Computed values

compound & space group & theory & calculated Eg (DD-RSH-CAM) [eV] & experiment \\
\hline
Ba5Nb4O15 & No. 164 & DD-RSH-CAM & 5.10 & band gap = 3.78 eV (powder, diffuse reflectance) \\
β-Si3N4 & P63/m & DD-RSH-CAM & 6.92 & Si3N4 (amorphous): band gap = 5.0 eV (298 K) \\